1. tetragonal Rh5 Zn1 (space group P4/mmm): DFT-r2SCAN average volume per atom 13.6 A^3/atom
2. Na5P3O10 (space group C2/c), holes: HSE06 + SOC (remark: The holes are so heavy that they may hop rather than move in bands, which the calculation assumes) peak thermoelectric power factor per relaxation time at 300 K 9.3 ×10¹⁰ W/(m K² s), peak thermoelectric power factor per relaxation time at 600 K 9.9 ×10¹⁰ W/(m K² s), peak thermoelectric power factor per relaxation time at 900 K 8.6 ×10¹⁰ W/(m K² s)
3. orthorhombic S4 Y2 Zn1 (100) surface (space group Pnma), outermost layer Y, subsurface 2 S, from the bulk band edges: DFT-r2SCAN CBM depth below vacuum 3.91 eV
4. triclinic C10H8N2O4S (space group P-1): r2SCAN+rVV10 C 2p orbital occupancy per atom 2.7, occupied C 2p band center relative to the valence band maximum -4.70 eV, H 1s orbital occupancy per atom 0.7, occupied H 1s band center relative to the valence band maximum -5.98 eV, O 2p orbital occupancy per atom 4.5, occupied O 2p band center relative to the valence band maximum -2.76 eV
5. monoclinic C6H16GaNO (space group P21): r2SCAN+rVV10 average QTAIM charge of N -1.19 e, average QTAIM charge of H 0.04 e, average QTAIM charge of Ga 1.51 e, average QTAIM charge of C 0.04 e, average QTAIM charge of O -1.23 e
6. tetragonal Au2 Eu1 Ge1 Si1 (space group I4mm): DFT-r2SCAN computed band gap with SOC 0.00 eV
7. CrB4 (space group Pnnm), (100) surface, ending in Cr over B: DFT-r2SCAN workfunction 3.67 eV
8. orthorhombic As3 Ni2 Pd4 (space group Amm2): DFT-r2SCAN electronic density of states at the Fermi level N(EF) 0.60 per eV per atom
9. tetragonal Ag4 Ga2 Mg1 (space group I4/mmm): DFT-r2SCAN unscreened free-carrier plasma energy ħω_p 6.58 eV, smallest eigenvalue of the unscreened plasma frequency tensor 6.07 eV, lowest plasmon energy ħω_pl 11.12 eV, plasmonic figure of merit −ε′/ε″ at 633 nm 1.4, solar absorptivity of the opaque material 19 %, visible light transmittance of a 10 nm film 21 %
10. amorphous La2Si2O7, La vacancy, mean over sites: DFT-HSE06 (remark: this method missed its lab check; a learned potential made the glass) E_vert(-2→-3) referenced to the valence band maximum 3.93 eV, E_CBM − ε_vert(-2→-3) 1.91 eV
11. In2BiSb (space group I-42d), (001) surface, ending in half a plane of In over BiSb: r2SCAN+rVV10 directionally averaged tensile surface stress 0.6 N/m
12. orthorhombic Cr1 Mg1 O4 (space group Cmcm): DFT-PBEsol average volume per atom 12.1 A^3/atom [measured: volume = 11.78 Å³/atom (diffraction)]
13. LT-ZrMo2O8, +1% uniaxial strain along [001]: DFT-PBEsol static dielectric constant ε0 12.5
14. monoclinic In5 S6 Tl1 (space group P21/m): Boltzmann equation in r2SCAN+rVV10 ratio of coherence conductivity κc to total lattice thermal conductivity κL at 300 K (BTE with the r2SCAN functional) 33.06 %, ratio of maximum to minimum directional lattice thermal conductivity at 300 K from the Boltzmann transport equation with the r2SCAN functional 2.51, lowest principal lattice thermal conductivity at 300 K from the phonon Boltzmann equation with r2SCAN force constants 0.38 W m-1 K-1, average phonon linewidth-to-frequency ratio at 300 K from the Boltzmann transport equation with r2SCAN 7.77 %, isotropic average of the lattice thermal conductivity tensor at 300 K (Boltzmann transport, r2SCAN meta-GGA) 0.62 W m-1 K-1
15. rhombohedral Ac1 I1 S1 (space group R-3m): r2SCAN+rVV10 constant-volume specific heat capacity at 298 K 0.186 J/(g K)
16. trigonal Cu2 Ge1 La1 Si1 Y1 (space group P3m1): DFT-r2SCAN shortest Cu–Ge bond length 2.43 angstrom, shortest Cu–Si bond length 2.43 angstrom, shortest Y–Cu bond length 3.03 angstrom, shortest La–Si bond length 3.20 angstrom
17. ZrTaCr4 (space group F-43m): DFT-r2SCAN dNN(Cr–Cr) 2.47 angstrom, shortest Ta–Cr bond length 2.90 angstrom, shortest Zr–Cr bond length 2.90 angstrom
18. monoclinic Ag1 O8 W2 Y1 (010) surface (space group C2/m), outermost layer Y, subsurface 2 O and W, from the bulk band edges: DFT-HSE06 surface ionisation energy 6.04 eV
19. monoclinic Al1 N5 Sc2 Y2 (110) surface (space group C2/m), 12.1 Å film: r2SCAN+rVV10 CBM depth below vacuum 2.16 eV
20. YSF(10-10)/KMgF3(110) junction: r2SCAN+rVV10 with HSE06 band edges valence band offset Ev(film) − Ev(substrate) 4.79 eV, conduction band offset Ec(film) − Ec(substrate) -1.48 eV
21. antiperovskite MgCo3C (space group Pm-3m): DFT-r2SCAN mean density of states in a window of roughly ±0.4 eV centred on EF 0.682 states/eV per atom, spin polarization P close to the Fermi level -5.84 %, largest on-site spin moment 0.871 Bohr magnetons
22. tetragonal Cd1 La1 Si1 (space group I41md): DFT-PBEsol average volume per atom 24.3 A^3/atom
23. SrNpF6 (space group Fm-3m): r2SCAN+U average QTAIM charge of Sr 1.76 e, average QTAIM charge of Np 2.83 e, average QTAIM charge of F -0.77 e
24. tetragonal Cu1 Zr2 (space group I4/mmm): DFT-r2SCAN mean on-site force constant Φii of Zr 135 N/m, mean on-site force constant Φii of Cu 45 N/m
25. rhombohedral In1 Ni1 Ru2 Sc4 (space group R-3m): DFT-r2SCAN wavelength of the dip in reflectivity 620 nm, dip reflectivity R_dip 40 %
26. tetragonal Ba2 Ga1 In3 Pd4 (space group P-4m2): DFT-r2SCAN hyperbolic bandwidth 0.00 eV, mean imaginary part of the interband dielectric function from 800 to 2500 nm 39
27. monoclinic Ag5 Al1 (space group C2/m): DFT-r2SCAN C46 -17.5 GPa
28. Sc6Sn2C (space group Fm-3m): DFT-PBEsol average volume per atom 19.9 A^3/atom
29. AgMgCrF6 (space group P-31c), at 600 K: r2SCAN+U cubic anharmonic force as a percentage of the harmonic force at classical thermal displacements 27, four-phonon share of heat-carrying phonon scattering in per cent 26, off-diagonal contribution to lattice thermal conductivity in percent 36
30. TlPuSn2I8 (space group P2/m): r2SCAN+U saturation magnetisation μ_0M_s 0.11 T
31. orthorhombic Mo1 W3 (space group Immm): DFT-r2SCAN volume-normalized absorption cross section of a small nanosphere in water (400–700 nm) 10 μm²/μm³, volume-normalized absorption cross section of a small nanosphere in water (700–1350 nm) 5.3 μm²/μm³
32. monoclinic H8 N4 Na1 Y1 (space group Cc): r2SCAN shifted to the HSE06 gap zero-frequency electronic refractive index 1.67, electronic dielectric constant 2.80, index of refraction n for 589 nm light 1.70, zero-frequency electronic birefringence Δn(0) 0.033, optical birefringence at 589 nm 0.042, V-number 35